Within HSE06, Li2InGaO4 (I-4) (at 3 GPa) (remark: without LO-TO splitting) is found to have a maximum zone-center phonon frequency (no LO-TO splitting) of 686 cm^-1.
Sr5Mg4Ga (P4/mmm) was studied in r²SCAN, where its product of resistivity and electron mean free path along the least favourable axis equals 25.1 ×10⁻¹⁶ Ω m².
Within r²SCAN+rVV10 with HSE06 band edges, P-3m1 Mg3Sb2(0001) on P63/mmc WSe2(0001) is found to have an Ev(Mg3Sb2) - Ev(WSe2) of 1.35 eV and an Ec(Mg3Sb2) - Ec(WSe2) of 0.453 eV.
CrOSe (C2/m, No. 12) was studied in r²SCAN, where its Pugh's ratio B/G equals 2.30, its longitudinal sound velocity vL equals 5.71 km/s, its shear wave velocity equals 3.00 km/s, its Debye sound velocity vD equals 3.35 km/s, its Debye characteristic temperature equals 400 K and its minimum phonon thermal conductivity equals 1.0 W m-1 K-1.
Within r²SCAN, TiCoZn (Cmcm, No. 63) is found to have an average volume per atom of 13.3 Å³ per atom.
Within r²SCAN, ordered YIr2Ge0.5Si1.5 (P-4m2, No. 115) is found to have an interband ε2 at 0.5 eV of 42, an interband ε2 at 0.75 eV of 29, an interband ε2 at 1 eV of 35, an interband ε2 at 1.25 eV of 31, an interband ε2 at 1.5 eV of 20 and an interband ε2 at 2 eV of 17.
BaCu2O2(001) with a PaAs(100) overlayer was studied in r²SCAN+rVV10 (remark: this method failed a lab check: work of separation), where its work of separation equals 2.04 J m⁻².
The (101) facet of Y5CuGa4 (P4/mmm, No. 123) (10.2-Å-thick slab) was studied in PBEsol, where its density of states N(E) averaged over approximately EF ± 0.2 eV equals 0.805 states/eV per atom.
SrCaNBr (R-3m, No. 166) (keeping the SrCaNI lattice) was studied in HSE06, where its minimum optical phonon frequency ω_min at the Γ point (imaginary modes negative) equals 34.14 cm^-1.
Within r²SCAN, Zr2MnRu (Fm-3m, No. 225) is found to have a magnetization M of 0.56 μB per atom.
Ti6IrP2 (P-62m, No. 189) was studied in r²SCAN, where its plasma energy ħω_p equals 2.42 eV, its vF,rms equals 2.19 ×10⁵ m/s, its electrical resistivity times electron MFP equals 20.5 ×10⁻¹⁶ Ω m², its lowest plasma frequency ωp equals 1.75 eV, its largest principal value of ωp equals 3.38 eV and its figure of merit ρλ along the optimal transport axis equals 11.9 ×10⁻¹⁶ Ω m².
Within HSE06, the (100) facet of Ir8Co (I4/mmm, No. 139) (4.0-Å-thick slab) is found to have a calculated band gap of 0.00 eV.
Within r²SCAN, ZrPd4Pt (Cmmm, No. 65) is found to have a shortest Pd–Pd distance of 2.78 Å, a first-neighbor distance r(Zr–Pd) of 2.78 Å and a first-neighbor distance r(Pd–Pt) of 2.79 Å.
A C atom occupying an O lattice site in AgVO3·H2O (Pnma, No. 62) (4c (0.12, 0.25, 0.95)) was studied in r²SCAN+rVV10 with HSE06 band edges, where its ZPL of the conduction-band-to-defect transition (initial charge state +1) equals 1.74 eV and its classical CC-diagram barrier to nonradiative electron trapping by a defect of charge +1 equals 0.12 eV.
Within r²SCAN, the (012) surface of LiAlAs2 (Pca21) (remark: may be polar) is found to have a surface energy of 0.52 J m⁻².
Within DD-RSH-CAM, a Mg atom occupying an Al lattice site in Y3AlO6 (Cmc21, No. 36) (remark: further charges may be stable) is found to have a transition level ε(0/−) measured from the VBM of 1.92 eV and a transition level ε(0/−) measured down from the CBM of 5.60 eV.
HfTaSnC (P-3m1, No. 164) was studied in r²SCAN, where its magnitude of the Ta quadrupole coupling constant equals 185 MHz, its highest ν_NQR(Ta) equals 39.7 MHz, its electric field gradient Vzz at Sn equals -25.0 ×10²¹ V/m² and its EFG asymmetry (Sn) equals 0.00.
The (100) facet of Ca6HfO8 (Fm-3m, No. 225) (Ca2HfO4-terminated, with O beneath, from the bulk band edges) was studied in r²SCAN, where its surface electron affinity (EA) equals 0.40 eV.
Within r²SCAN, NiPd4Au (Pmmm, No. 47) is found to have a Ni 3d PDOS at EF (states/eV/Ni atom) of 0.83, a Pd 4d PDOS at EF (states/eV/Pd atom) of 0.94 and an Au 5d PDOS at EF (states/eV/Au atom) of 0.26.
Within HISS, Sc4Mn5RuSn2 (C2/m, No. 12) is found to have a magnetization M of 1.54 μB per atom.
Within PBEsol ΔSCF, scaled to measurement, Li4Sr3Si2N6 (C2/m) is found to have an estimated lowest 4f→5d absorption energy of Ce³⁺ of 1.80 eV.
Within r²SCAN, Ca2PdAu (Fm-3m, No. 225) is found to have a first-neighbor distance r(Ca–Au) of 3.08 Å and a first-neighbor distance r(Ca–Pd) of 3.08 Å.
ScW2Fe9 (R-3m, No. 166) was studied in r²SCAN, where its N(EF) with SOC equals 0.57 per eV per atom and its cohesive energy per atom with spin-orbit coupling (SOC) equals 4.96 eV per atom.
Within r²SCAN+rVV10 with HSE06 band edges, Mo vacancy in 2H-MoSe2 (P63/mmc) (in the growth that favours it most) is found to have a formation energy with the Fermi level at midgap of 3.57 eV.